Measured properties

[experimental] NdP (rock salt, Fm-3m, 8 atoms per cell): unit cell volume = 199.2 Å³
[experimental] SiNiH24C6N6F6 (P6322, 88 atoms per cell, 291 K, diffraction): unit cell volume = 710.5 Å³
[experimental] Nd2B6H6O15 (C2/c, 116 atoms per cell, 293 K, diffraction): unit cell volume = 1100 Å³
[experimental] CsAl3Se8O21 (P-62c, Z = 2, 293 K, diffraction): unit cell volume = 971.3 Å³
[experimental] Hg3Te2Cl2 (I213, Z = 4): unit cell volume = 812.2 Å³
[experimental] PbBi2Te2S2 (R-3m, hexagonal axes, Z = 3): unit cell volume = 617.2 Å³
[experimental] CeOs4Sb12 (filled skutterudite, Im-3, 34 atoms per cell, powder X-ray diffraction): unit cell volume = 805.4 Å³
[experimental] Ca3TaGa3(SiO7)2 (P321, 23 atoms per cell, single crystal, single-crystal X-ray diffraction): unit cell volume = 283.8 Å³
[experimental] SnO2 (P42/mnm, 6 atoms per cell): unit cell volume = 70.62 Å³
[experimental] RbCdF3 (cubic perovskite, Pm-3m, Z = 1): unit cell volume = 85.13 Å³
[experimental] Ba2YMoO6 (Fm-3m, Z = 4, 297.8 K, neutron powder diffraction): unit cell volume = 591 Å³
[experimental] MnO2 (Pnma, Z = 4, diffraction): unit cell volume = 119.5 Å³
[experimental] Y3Fe5O12 (R-3, hexagonal axes, Z = 12, diffraction): unit cell volume = 2830 Å³
[experimental] VO (Fm-3m, 8 atoms per cell): unit cell volume = 67.31 Å³
[experimental] Ti4AlN3 (hexagonal, P63/mmc, 16 atoms per cell, 298 K): unit cell volume = 181.1 Å³
[experimental] H7NO6 (P212121, 56 atoms per cell, diffraction): unit cell volume = 478.5 Å³
[experimental] HfI3 (P63/mcm, Z = 2, powder): unit cell volume = 297.9 Å³
[experimental] CsNiF3 (BaNiO3 type, P63/mmc, 10 atoms per cell): unit cell volume = 175.5 Å³
[experimental] SrMo2Se2O11 (P-1, 32 atoms per cell, 200 K, diffraction): unit cell volume = 472.1 Å³
[experimental] H5C6INCl (P212121, Z = 4, 125 K, diffraction): unit cell volume = 748.7 Å³
[experimental] CePtIn4 (orthorhombic YNiAl4-type, Cmcm, Z = 4, single crystal, 295 K, single-crystal XRD): unit cell volume = 560.7 Å³
[experimental] InS (Pnma, Z = 4, diffraction): unit cell volume = 186.3 Å³
[experimental] SrBe3O4 (P-62c, Z = 2, diffraction): unit cell volume = 163.4 Å³
[experimental] LaCrGe3 (P63/mmc, 10 atoms per cell, polycrystal, 295 K, powder X-ray diffraction): unit cell volume = 191.8 Å³
[experimental] RbF (Fm-3m, 8 atoms per cell, diffraction): unit cell volume = 179.4 Å³
[experimental] C9H13Ga (P-1, Z = 2, 100 K, diffraction): unit cell volume = 445.4 Å³
[experimental] PdF2 (cubic, distorted fluorite type, Pa-3, 12 atoms per cell, 293 K, neutron diffraction): unit cell volume = 150.7 Å³
[experimental] C7H11ClN2OS (C2, Z = 4, 173 K, diffraction): unit cell volume = 957.4 Å³
[experimental] ZnIn2S4 (α, R3m, hexagonal axes, Z = 3): unit cell volume = 475.7 Å³
[experimental] ErCo2Si2 (I4/mmm, Z = 2, 295 K, diffraction): unit cell volume = 145.6 Å³
[experimental] Ba2Mn2Bi2O (P63/mmc, 14 atoms per cell): unit cell volume = 401.5 Å³
[experimental] BaTeW2O9 (P21, 26 atoms per cell, 293 K, diffraction): unit cell volume = 363.3 Å³